Calculations on xenotime O4PY (at the r2SCAN geometry) with r2SCANh yield a theoretical direct band gap of 7.77 eV. Experiment gives it an optical gap of 8.55 eV (powder, 7 K, exciton peak in VUV luminescence excitation spectrum).
With HSE06, we obtain for CaI6Sn2 (No. 166) a theoretical direct band gap of 2.54 eV, a theoretical Eg^SOC of 2.32 eV and a theoretical minimum direct band gap with spin-orbit coupling of 2.32 eV.
Calculations on O7PbTi3 (No. 11) with HSE06 yield a theoretical direct band gap of 3.68 eV, a theoretical Eg^SOC of 3.33 eV and a theoretical minimum direct band gap with spin-orbit coupling of 3.69 eV.
Calculations on Rb4Cu6O5 (P-62c) with r2SCAN+U yield a theoretical direct band gap of 1.73 eV.